Computed values

Q: What does r2SCAN meta-GGA give for InAuTi in P6_3/mmc?
A: The maximum on-site magnetic moment is 1.22 μB, the magnetic polarization J is 0.00 T, the absolute value of the spin polarization at EF is 0.0 % and the lowest energy among non-FM spin configurations, referenced to FM is -19 meV per magnetic atom.

Q: What does r2SCAN meta-GGA give for CaMnSi in P4/nmm?
A: The maximum on-site magnetic moment is 3.75 μB, the magnetic polarization J is 0.00 T and the lowest energy among non-FM spin configurations, referenced to FM is -298 meV per magnetic atom.
When it is measured, the ordered moment is 3.27 μB (powder, for Mn, neutron diffraction).

Q: What does r2SCAN meta-GGA give for OsRuSrO6 in P312?
A: The maximum on-site magnetic moment is 1.31 μB and the magnetic polarization J is 0.00 T.

Task: estimate the DFT (PBE) result for NpOsPt in R3m.
Answer: maximum on-site magnetic moment 3.59 μB, magnetic polarization J 0.74 T, absolute value of the spin polarization at EF 75 % and lowest energy among non-FM spin configurations, referenced to FM 6 meV per magnetic atom

Task: estimate the r2SCAN meta-GGA result for Fe4Bi2Sr2O11 in Amm2.
Answer: maximum on-site magnetic moment 3.61 μB, magnetic polarization J 0.00 T and lowest energy among non-FM spin configurations, referenced to FM -352 meV per magnetic atom

Q: What does r2SCAN meta-GGA give for Na2MnSO4F2 in C2/c?
A: The maximum on-site magnetic moment is 4.09 μB, the magnetic polarization J is 0.00 T and the lowest energy among non-FM spin configurations, referenced to FM is -4 meV per magnetic atom.

Task: estimate the r2SCAN+U result for chromium trifluoride (CrF3) in Im-3.
Answer: maximum on-site magnetic moment 2.40 μB, magnetic polarization J 0.00 T and lowest energy among non-FM spin configurations, referenced to FM -4 meV per magnetic atom
Experimentally, CrF3 (rhombohedral VF3 type, R-3c) has an ordered moment of 3 μB (for Cr, neutron diffraction).

Q: What does r2SCAN+U give for NiKF4 in Cmcm?
A: The maximum on-site magnetic moment is 0.88 μB, the magnetic polarization J is 0.00 T and the lowest energy among non-FM spin configurations, referenced to FM is -14 meV per magnetic atom.

Task: estimate the r2SCAN meta-GGA result for PdLiF3 in R3c.
Answer: maximum on-site magnetic moment 1.35 μB, magnetic polarization J 0.00 T and lowest energy among non-FM spin configurations, referenced to FM -67 meV per magnetic atom

Task: estimate the r2SCAN meta-GGA result for AgSc3N in Pm-3m.
Answer: maximum on-site magnetic moment 0.14 μB, magnetic polarization J 0.16 T, absolute value of the spin polarization at EF 62 % and lowest energy among non-FM spin configurations, referenced to FM 19 meV per magnetic atom

Task: estimate the r2SCAN+rVV10 result for AcGdNa2Te4 in Cccm.
Answer: maximum on-site magnetic moment 7.03 μB, magnetic polarization J 0.00 T and lowest energy among non-FM spin configurations, referenced to FM -5 meV per magnetic atom

Task: estimate the r2SCAN+rVV10 result for Fe3TlTe3 in P6_3/m.
Answer: maximum on-site magnetic moment 2.61 μB, magnetic polarization J 0.52 T, absolute value of the spin polarization at EF 2 % and lowest energy among non-FM spin configurations, referenced to FM 10 meV per magnetic atom

Q: What does r2SCAN meta-GGA give for CoFeSi in Immm?
A: The maximum on-site magnetic moment is 2.96 μB, the magnetic polarization J is 1.09 T, the absolute value of the spin polarization at EF is 90 % and the lowest energy among non-FM spin configurations, referenced to FM is 92 meV per magnetic atom.

Task: estimate the r2SCAN meta-GGA result for silver(III) fluoride (AgF3) in R-3c.
Answer: maximum on-site magnetic moment 0.56 μB

Q: What does r2SCAN+U+rVV10 give for V2CrCl6 in Pc?
A: The maximum on-site magnetic moment is 3.48 μB, the magnetic polarization J is 0.00 T and the lowest energy among non-FM spin configurations, referenced to FM is -83 meV per magnetic atom.

Task: estimate the r2SCAN meta-GGA result for CrCaCsF6 in F-43m (remark: the magnetic order is undecided).
Answer: maximum on-site magnetic moment 2.42 μB, magnetic polarization J 0.00 T and lowest energy among non-FM spin configurations, referenced to FM 0.0 meV per magnetic atom

Task: estimate the PBE+U result for Fe2Ca2NaO5 in C2.
Answer: maximum on-site magnetic moment 3.90 μB, magnetic polarization J 0.00 T and lowest energy among non-FM spin configurations, referenced to FM -13 meV per magnetic atom

Task: estimate the r2SCAN meta-GGA result for VCrSi4 in P6422.
Answer: maximum on-site magnetic moment 0.80 μB, magnetic polarization J 0.16 T, absolute value of the spin polarization at EF 93 % and lowest energy among non-FM spin configurations, referenced to FM 22 meV per magnetic atom

Task: estimate the r2SCAN+rVV10 result for PdMnP in P4/nmm.
Answer: maximum on-site magnetic moment 2.15 μB, magnetic polarization J 0.59 T, absolute value of the spin polarization at EF 38 % and lowest energy among non-FM spin configurations, referenced to FM 9 meV per magnetic atom

Q: What does r2SCAN meta-GGA give for Ir2CeGe2 in P4/nmm (remark: the magnetic order is undecided)?
A: The maximum on-site magnetic moment is 0.80 μB, the magnetic polarization J is 0.10 T, the absolute value of the spin polarization at EF is 35 % and the lowest energy among non-FM spin configurations, referenced to FM is 1 meV per magnetic atom.

Q: What does r2SCAN+U give for Fe3NdSr2O9 in P-3c1 (remark: 4f moments left out)?
A: The maximum on-site magnetic moment is 3.75 μB, the magnetic polarization J is 0.00 T and the lowest energy among non-FM spin configurations, referenced to FM is -26 meV per magnetic atom.

Q: What does DFT (PBE) give for Mn5Ni2O12 in P-1?
A: The maximum on-site magnetic moment is 2.34 μB, the magnetic polarization J is 0.30 T and the lowest energy among non-FM spin configurations, referenced to FM is -104 meV per magnetic atom.

Task: estimate the r2SCAN meta-GGA result for TcHgF6 in P4/m.
Answer: maximum on-site magnetic moment 1.67 μB, magnetic polarization J 0.00 T and lowest energy among non-FM spin configurations, referenced to FM -31 meV per magnetic atom

Q: What does r2SCAN+U give for MnCuRb2F6 in I4/mmm?
A: The maximum on-site magnetic moment is 4.20 μB and the magnetic polarization J is 0.47 T.

Q: What does r2SCAN meta-GGA give for AgZn2P2O8 in Pmna?
A: The maximum on-site magnetic moment is 0.40 μB, the magnetic polarization J is 0.00 T and the lowest energy among non-FM spin configurations, referenced to FM is -53.7 meV per magnetic atom.

Task: estimate the r2SCAN meta-GGA result for FeNi in Pm-3m.
Answer: maximum on-site magnetic moment 3.11 μB, magnetic polarization J 1.93 T, absolute value of the spin polarization at EF 78 % and lowest energy among non-FM spin configurations, referenced to FM 43.7 meV per magnetic atom
Experiment gives FeNi (alloy, Fm-3m) an ordered moment of 2.6 μB (for Fe, neutron diffuse scattering). Experiment gives FeNi (fcc, Fm-3m) a saturation magnetisation of 1.6 T.

Q: What does r2SCAN meta-GGA give for YbB2C2 in P4/mbm (remark: the magnetic order is undecided)?
A: The maximum on-site magnetic moment is 0.32 μB, the magnetic polarization J is 0.08 T, the absolute value of the spin polarization at EF is 91 % and the lowest energy among non-FM spin configurations, referenced to FM is 0.0 meV per magnetic atom.

Q: What does r2SCAN meta-GGA give for AlNiPt2 in P4/mmm?
A: The maximum on-site magnetic moment is 0.69 μB, the magnetic polarization J is 0.18 T, the absolute value of the spin polarization at EF is 52 % and the lowest energy among non-FM spin configurations, referenced to FM is 13 meV per magnetic atom.

Q: What does DFT (PBE) give for AuEuBaAs in F-43m?
A: The maximum on-site magnetic moment is 6.86 μB, the magnetic polarization J is 0.70 T, the absolute value of the spin polarization at EF is 87 % and the lowest energy among non-FM spin configurations, referenced to FM is 9 meV per magnetic atom.

Task: estimate the r2SCAN meta-GGA result for VNbS2 in Pnnm.
Answer: maximum on-site magnetic moment 1.85 μB, magnetic polarization J 0.00 T and absolute value of the spin polarization at EF 0.0 %

Q: What does r2SCAN meta-GGA give for Ga2Ru2MnGe2 in I4_1?
A: The maximum on-site magnetic moment is 4.07 μB, the magnetic polarization J is 0.00 T, the absolute value of the spin polarization at EF is 0.0 % and the lowest energy among non-FM spin configurations, referenced to FM is -27 meV per magnetic atom.

Q: What does r2SCAN+U give for FeMnF4 in P-4m2?
A: The maximum on-site magnetic moment is 4.30 μB, the magnetic polarization J is 0.00 T and the lowest energy among non-FM spin configurations, referenced to FM is -10 meV per magnetic atom.